formula	unit cell volume (experimental) [Å³]
Fe2B (CuAl2 type, I4/mcm, Z = 4)	110.9
PbTe (rock salt, Fm-3m, Z = 4, 15 K, synchrotron powder XRD)	265.8
FePO4 (low-quartz, P3121, 18 atoms per cell)	249
PuAl3 (hexagonal, P63/mmc, Z = 6)	461
HgCr2Se4 (spinel, Fd-3m, 56 atoms per cell)	1240
C12H8INO2 (Fdd2, Z = 8, 293 K, diffraction)	2235
LiY2Si2 (P4/mbm, Z = 2, X-ray diffraction)	209.2
C10H9BrO2 (P-1, Z = 2, 123 K, diffraction)	456.2